DFT-HSE06 gives silver sulphide in P212121, No. 19 a theoretical direct gap Eg^dir of 0.08 eV. In experiments on Ag2S (α, acanthite, P21/c), the band gap is 0.9 eV (300 K, direct). DFT-HSE06 gives Ra2HgP2 in Ibam, No. 72 a theoretical direct gap Eg^dir of 1.36 eV. DFT-HSE06 predicts that ordered Hf0.7Ti0.3O2 in P2/c, No. 13 has a theoretical direct gap Eg^dir of 5.17 eV, a density of 8.24 g/cm^3 and a formation energy with respect to competing phases of 26 meV/atom. DFT-HSE06 gives lithium selenide in P63mc, No. 186 a theoretical direct gap Eg^dir of 3.89 eV. r2SCANh gives SrBe4O5 in C2, No. 5 a theoretical direct gap Eg^dir of 5.87 eV, a density of 3.56 g/cm^3 and a formation energy with respect to competing phases of 26 meV/atom. DFT-HSE06 gives NaNdTi2O6 in Pmn21 (remark: 4f levels left out) a theoretical direct gap Eg^dir of 3.91 eV. DFT-HSE06 gives KInTe2 in I4/mcm, No. 140 a theoretical direct gap Eg^dir of 2.02 eV. DFT-HSE06 gives costibite cobalt antimony sulfide a theoretical direct gap Eg^dir of 1.13 eV. In experiments on CoSbS (Pbca), the optical gap is 0.62 eV (roughly, below 200 K, by extrapolating the optical absorption edge, on a single crystal). DFT-HSE06 gives In2Sb(PO4)3 in P63, No. 173 a theoretical direct gap Eg^dir of 5.22 eV and a theoretical energy gap including spin-orbit interaction of 5.14 eV. DFT-HSE06 gives chromium(VI) oxide in P-1, No. 2 a theoretical direct gap Eg^dir of 1.49 eV. In the lab, CrO3 (Ama2) shows a band gap of 2.0 eV. DFT-HSE06 gives Fe2OCl4 in C2/m, No. 12 a theoretical direct gap Eg^dir of 2.95 eV and a density of 2.39 g/cm^3. DFT-HSE06 gives ZnSbAs in Pna21, No. 33 a theoretical direct gap Eg^dir of 1.30 eV. DFT-HSE06 gives Na3LiTi2O6 in P1 a theoretical direct gap Eg^dir of 5.59 eV, a density of 2.93 g/cm^3 and a formation energy with respect to competing phases of 21 meV/atom. DFT-r2SCAN predicts that CuCl in P-43m has a theoretical direct gap Eg^dir of 1.25 eV. Measurements on CuCl (F-43m) find a band gap of 3.4 eV. DFT-r2SCAN gives Sr3Mn2Al2As2O5 in I4/mmm, No. 139 a theoretical direct gap Eg^dir of 0.78 eV. DFT-HSE06 gives TlAgZrTe3 in Cmc21, No. 36 a theoretical direct gap Eg^dir of 0.88 eV. DFT-HSE06 gives hexagonal potassium lithium sulfate a theoretical direct gap Eg^dir of 7.27 eV, a density of 2.35 g/cm^3 and a formation energy with respect to competing phases of -12 meV/atom. In experiments on it, the density is 2.393 g/cm³ (293 K). r2SCAN+rVV10 gives NiAs-type vanadium monotelluride a theoretical direct gap Eg^dir of 0.49 eV. DFT-HSE06 gives Li2CaMgF6 in P21 a theoretical direct gap Eg^dir of 9.81 eV. DFT-PBE gives magnesium fluoride in P42/mmc, No. 131 a theoretical direct gap Eg^dir of 6.37 eV. Experimentally, MgF2 (P42/mnm) has a band gap of 12.2 eV. DFT-HSE06 gives RbBaTa2S6 in P-3m1, No. 164 a theoretical direct gap Eg^dir of 0.86 eV. DFT-HSE06 predicts that gallium(III) phosphide has a theoretical direct gap Eg^dir of 2.72 eV, a density of 4.09 g/cm^3 and a formation energy with respect to competing phases of -453 meV/atom. Experimentally, it has a smallest direct gap of 2.74 eV and a density of 4.129 g/cm³ (zincblende). DFT-HSE06 predicts that LiNbWO6 in P-421m has a theoretical direct gap Eg^dir of 4.01 eV, a density of 6.21 g/cm^3 and a formation energy with respect to competing phases of 23 meV/atom. DFT-HSE06 predicts that Li5N2H in Imm2 has a theoretical direct gap Eg^dir of 2.49 eV.